{"compound": "Co2CrAl", "space_group": "Fm-3m", "method": "r2SCAN", "largest atomic magnetic moment [μ_B]": 1.54, "μ_0M_s [T]": 0.77, "abs((N_↑ − N_↓)/(N_↑ + N_↓)) at EF [%]": 97, "energy advantage of parallel spin alignment over the best alternative arrangement [meV per magnetic atom]": 33, "expt.": "saturation moment per atom = 0.325 μB (low temperature compared to Tc, SQUID magnetometry)"}
{"compound": "α-SnO", "space_group": "P4/nmm, tetragonal", "system": "two-dimensional structure, layer count 1", "method": "rev-vdW-DF2", "energy of cleavage [J/m2]": 0.41}
{"compound": "BaZnPo2", "space_group": "I4/mcm, tetragonal", "method": "r2SCAN+rVV10", "net spin moment [μB/atom]": 0.00}
{"compound": "TiCu2", "space_group": "Cmcm, orthorhombic", "method": "r2SCAN", "density ρ [g/cm^3]": 7.38, "decomposition energy ΔEd (compound minus competing phases) [meV per atom]": -9, "cohesive energy per atom [eV per atom]": 4.29, "N(EF) [per eV per atom]": 0.30}
{"compound": "fluorite-type AuGa2", "method": "PBEsol", "electrical resistivity at 300 K [uOhm cm]": 9.6, "expt.": "resistivity = 13 μΩ cm (295 K, quoted from Jan et al.)"}
{"compound": "ottemannite (Sn2S3)", "space_group": "Pnma", "method": "r2SCAN", "density ρ [g/cm^3]": 4.45, "decomposition energy ΔEd (compound minus competing phases) [meV per atom]": -1, "cohesive energy per atom [eV per atom]": 3.57, "expt.": "density = 4.87 g/cm³ (ottemannite, synthetic)"}
{"compound": "VP2S6", "space_group": "Fdd2, orthorhombic", "method": "r2SCAN+rVV10", "heat of formation [eV per atom]": -0.47}
{"compound": "LuCu4In", "space_group": "F-43m", "method": "PBE", "V/N [Å³/atom]": 15.5}
{"compound": "ordered Cd0.5Zn0.5Se", "space_group": "P3m1, trigonal", "method": "rSCAN", "calculated minimum direct energy gap [eV]": 1.203, "expt.": "Cd0.5Zn0.5Se (alloy, F-43m): band gap = 2.1 eV (experimental value quoted from Adachi's 2009 compilation)"}
{"compound": "NiCu2Zn", "space_group": "P4/mmm, tetragonal", "method": "PBE", "net spin moment [μB/atom]": 0.00}
{"compound": "wurtzite ZnO", "system": "under 12 GPa pressure", "method": "HSE06@PBE", "calculated minimum direct energy gap [eV]": 2.759, "expt.": "ZnO (wurtzite, P63mc) at ambient pressure: band gap = 3.37 eV (bulk)"}
{"compound": "Mn2Fe8C", "space_group": "Pmma", "method": "r2SCAN", "density ρ [g/cm^3]": 7.42, "cohesive energy per atom [eV per atom]": 4.63, "N(EF) [per eV per atom]": 0.693}
{"compound": "Au2S", "space_group": "Pn-3m, cubic", "system": "under 4 GPa pressure", "method": "rSCAN", "direction-averaged hole mass mh (harmonic mean) [m_0]": 0.423}
{"compound": "MnSiO3", "space_group": "C2/c, monoclinic", "method": "r2SCAN+U", "density ρ [g/cm^3]": 3.75, "expt.": "MnSiO3 (rhodonite, P-1): density = 3.727 g/cm³"}
{"compound": "SrMg2As2", "space_group": "I4/mmm", "method": "r2SCAN", "net spin moment [μB/atom]": 0.00}
{"compound": "Lu6Co6Ni16Al", "space_group": "Fm-3m, cubic", "method": "r2SCAN", "V/N [Å³/atom]": 13.5}
{"compound": "RhNiTi2", "space_group": "P4/mmm, tetragonal", "system": "with the lattice vectors of RhNiAl2", "method": "PBEsol", "calculated energy band gap [eV]": 0.00}
{"compound": "SeOCl2", "space_group": "P21, monoclinic", "method": "r2SCAN+D4", "density ρ [g/cm^3]": 2.64, "decomposition energy ΔEd (compound minus competing phases) [meV per atom]": 15}
{"compound": "LiScPt2", "space_group": "Fm-3m", "method": "PBEsol", "net spin moment [μB/atom]": 0.00}
{"compound": "La4Si2Bi", "space_group": "I-42d, tetragonal", "method": "r2SCAN", "heat of formation [eV per atom]": -0.88}
{"compound": "ordered Zr0.5Hf0.5N", "space_group": "R-3m, rhombohedral", "method": "PET-OMAD-S (machine-learned potential)", "VRH shear modulus G [GPa]": 142.7, "aggregate Young's modulus Y (VRH) [GPa]": 360.2, "elastic stiffness constant C11 [GPa]": 431.7, "elastic stiffness constant C12 [GPa]": 138.8, "elastic stiffness constant C13 [GPa]": 190.2, "elastic stiffness constant C33 [GPa]": 373.5}
{"compound": "P8Cl", "space_group": "C2/m", "method": "r2SCAN+rVV10", "V/N [Å³/atom]": 20.6}
{"compound": "PbICl", "space_group": "F-43m", "method": "HSE06", "calculated lowest direct bandgap [eV]": 3.60}
{"compound": "ScGaN2", "space_group": "R-3m", "method": "PET-OMAD-S (machine-learned potential)", "remark": "without LO-TO splitting", "highest-frequency Γ mode without LO–TO splitting [cm⁻¹]": 628}